Calculated properties

## K2NiF4-type calcium orthosilicate, point defect Au_Si, 1 out of 5
DFT-r2SCAN results
calculated largest Eg near the Fermi energy: 2.607 eV
calculated ε(lowest unoccupied) − ε(highest occupied): 0.881 eV

## Cd4Se3Te (Pc), Bi substituting for Te, 1 in 4
LC-ωPBE results
remark: doubtful: a hybrid seldom loses a moment, so this one has probably kept a false state from its start
calculated largest Eg near the Fermi energy: 1.981 eV
calculated ε(lowest unoccupied) − ε(highest occupied): 0.000 eV
net magnetic moment of the simulation cell (spin only): 0.000 μB
maximum atom-resolved spin moment: 0.000 μB

## wolframite-type nickel(II) molybdate, point defect Si_Mo, 1 out of 4
DFT-HSE06 results
remark: not the ground state
calculated largest Eg near the Fermi energy: 1.106 eV
calculated ε(lowest unoccupied) − ε(highest occupied): 0.772 eV
net magnetic moment of the simulation cell (spin only): 6 μB
maximum atom-resolved spin moment: 1.698 μB
experimental value: undoped NiMoO4 (P2/c): band gap = 1.7 eV (polycrystal, 295 K, optical reflectance edge)

## MgGa2SnN4 (#6)
r²SCANh results
calculated largest Eg near the Fermi energy: 2.083 eV
calculated ε(lowest unoccupied) − ε(highest occupied): 2.083 eV

## SrInGeH (#156), point defect As_Ge, 1 out of 9
DFT-HSE06 results
calculated largest Eg near the Fermi energy: 0.761 eV
calculated ε(lowest unoccupied) − ε(highest occupied): 0.000 eV

## Ba2TeS4 (P21/m)
DFT-HSE06 results
calculated largest Eg near the Fermi energy: 2.227 eV
calculated ε(lowest unoccupied) − ε(highest occupied): 2.227 eV

## KCuHfS3 (#63), point defect Cu_Hf^{0}, 36-atom simulation cell
DD-RSH-CAM results
remark: doubtful
calculated largest Eg near the Fermi energy: 1.565 eV
net magnetic moment of the simulation cell (spin only): 1 μB
experimental value: undoped KCuHfS3 (Cmcm): band gap = 1.7 eV (powder, diffuse reflectance)

## gadolinium molybdate (Gd2Mo3O12) (#113), point defect S_O (site 3 of 4), 1 out of 24
RS-DDH results
calculated largest Eg near the Fermi energy: 4.774 eV
calculated ε(lowest unoccupied) − ε(highest occupied): 4.774 eV
net magnetic moment of the simulation cell (spin only): 28 μB
maximum atom-resolved spin moment: 6.929 μB

## NaAg3S2 (Fd-3m), neutral Ag vacancy, 24-atom cell
AM05 results
calculated largest Eg near the Fermi energy: 1.006 eV
calculated ε(lowest unoccupied) − ε(highest occupied): 0.000 eV

## Mg3Cd2HgS6 (Cm), Ga substituting for Cd (site 2 of 2), 1 in 6
DFT-HSE06 results
calculated largest Eg near the Fermi energy: 2.269 eV
calculated ε(lowest unoccupied) − ε(highest occupied): 0.000 eV

## ordered In0.375Ga0.625Se0.5S0.5 (#1), point defect P_S (site 2 of 4), 1 out of 8
PBE0 results
calculated largest Eg near the Fermi energy: 0.877 eV
calculated ε(lowest unoccupied) − ε(highest occupied): 0.000 eV

## LaSAt (#166)
HSE06+D3(BJ) results
calculated largest Eg near the Fermi energy: 3.147 eV
calculated ε(lowest unoccupied) − ε(highest occupied): 3.147 eV

## Eu3B2O6 (R-3c), neutral B vacancy, 44-atom cell
PBE0 results
calculated largest Eg near the Fermi energy: 1.866 eV
net magnetic moment of the simulation cell (spin only): 81 μB
maximum atom-resolved spin moment: 6.798 μB

## BaZn2B2O6 (#2), point defect Ga_Zn, 1 out of 6
DFT-HSE06 results
calculated largest Eg near the Fermi energy: 4.439 eV
calculated ε(lowest unoccupied) − ε(highest occupied): 0.000 eV

## ordered In0.4Al0.6P0.2As0.8 (#160), point defect Mg_In (site 2 of 2), 1 out of 8
r²SCAN+D3(BJ) results
remark: doubtful: the moment doesn't fit the electron count, so bands are partly filled on this k-mesh
calculated largest Eg near the Fermi energy: 1.054 eV
calculated ε(lowest unoccupied) − ε(highest occupied): 0.000 eV

## Zn4SSe3 (Cm), neutral Zn vacancy (site 2 of 4), 32-atom cell
DFT (LDA) results
calculated largest Eg near the Fermi energy: 1.469 eV
calculated ε(lowest unoccupied) − ε(highest occupied): 0.000 eV

## Ga5AlP4As2 (#6), point defect Si_P (site 1 of 4), 1 out of 8
DFT-r2SCAN results
calculated largest Eg near the Fermi energy: 1.322 eV
calculated ε(lowest unoccupied) − ε(highest occupied): 0.000 eV

## ordered Ba0.5Ca0.5Te2 (#125), point defect Sr_Ca, 1 out of 8
M06-SX results
calculated largest Eg near the Fermi energy: 1.202 eV
calculated ε(lowest unoccupied) − ε(highest occupied): 1.202 eV

## ordered Hg0.25Zn0.75Se0.125S0.875 (#8), dopants on nearby sites
DFT-HSE06 results
calculated largest Eg near the Fermi energy: 2.043 eV
calculated ε(lowest unoccupied) − ε(highest occupied): 2.043 eV
pair interaction energy (negative = attractive): 0.066 eV

## ordered Ga0.75Al0.25P0.25As0.75 (#25), point defect Si_Al, 1 out of 4
WC results
calculated largest Eg near the Fermi energy: 0.894 eV
calculated ε(lowest unoccupied) − ε(highest occupied): 0.000 eV

## β-trisilicon tetranitride, point defect Pd_Si, 1 out of 18
DFT-HSE06 results
calculated largest Eg near the Fermi energy: 2.866 eV
calculated ε(lowest unoccupied) − ε(highest occupied): 1.529 eV
net magnetic moment of the simulation cell (spin only): 2 μB
maximum atom-resolved spin moment: 0.709 μB
experimental value: undoped Si3N4 (amorphous): band gap = 5.0 eV (approximate value)

## CsRbTe3 (#9)
HISS results
calculated largest Eg near the Fermi energy: 1.329 eV
calculated ε(lowest unoccupied) − ε(highest occupied): 1.329 eV

## Cd3SnSe4 (#121), point defect Ga_Sn, 1 out of 4
r²SCAN+D3(BJ) results
calculated largest Eg near the Fermi energy: 0.273 eV
calculated ε(lowest unoccupied) − ε(highest occupied): 0.000 eV

## O1-nickel(IV) oxide
HSE12s results
calculated largest Eg near the Fermi energy: 2.837 eV
calculated ε(lowest unoccupied) − ε(highest occupied): 2.837 eV

## barium titanium oxide (BaTiO3) (#38)
DD-r²SCANH results
calculated largest Eg near the Fermi energy: 4.431 eV
calculated ε(lowest unoccupied) − ε(highest occupied): 4.431 eV
experimental value: BaTiO3 (tetragonal, P4mm): band gap = 3.2 eV

## Bi3SbSeTe5 (R3m), S substituting for Se, 1 in 4
DD-r²SCANH results
calculated largest Eg near the Fermi energy: 0.727 eV
calculated ε(lowest unoccupied) − ε(highest occupied): 0.727 eV

## KHClI (#6), point defect V_H^{0}, 32-atom simulation cell
r²SCAN+D3(BJ) results
calculated largest Eg near the Fermi energy: 3.397 eV
calculated ε(lowest unoccupied) − ε(highest occupied): 1.111 eV

## orthorhombic InS (Pnnm), Cr substituting for In, 1 in 16
DD-RSH-CAM results
remark: doubtful
calculated largest Eg near the Fermi energy: 1.149 eV
calculated ε(lowest unoccupied) − ε(highest occupied): 1.149 eV
experimental value: undoped InS (orthorhombic, Pnnm): band gap = 2.11 eV (single crystal, 10 K, optical absorption)

## ordered Hf0.5Zr0.5S1.75Se0.25 (#156), point defect P_S (site 1 of 7), 1 out of 28
HSE06+D3(BJ) results
remark: doubtful: a hybrid seldom loses a moment, so this one has probably kept a false state from its start
calculated largest Eg near the Fermi energy: 1.056 eV
calculated ε(lowest unoccupied) − ε(highest occupied): 0.000 eV
net magnetic moment of the simulation cell (spin only): 0.000 μB
maximum atom-resolved spin moment: 0.000 μB

## ordered Ba0.5Ca0.5RuO4 (#148), point defect V_O^{0} (3-fold site), 36-atom simulation cell
DD-r²SCANH results
calculated largest Eg near the Fermi energy: 3.427 eV
calculated ε(lowest unoccupied) − ε(highest occupied): 3.427 eV
net magnetic moment of the simulation cell (spin only): 12 μB
maximum atom-resolved spin moment: 1.062 μB

## ordered Mg0.5Cd0.5O (#122), point defect V_O^{0}, 32-atom simulation cell
DFT-HSE06 results
calculated largest Eg near the Fermi energy: 1.689 eV
calculated ε(lowest unoccupied) − ε(highest occupied): 1.689 eV

## scandium oxyiodide (ScOI), free-standing 2D crystal
DFT-HSE06 results
calculated largest Eg near the Fermi energy: 3.121 eV
calculated ε(lowest unoccupied) − ε(highest occupied): 3.121 eV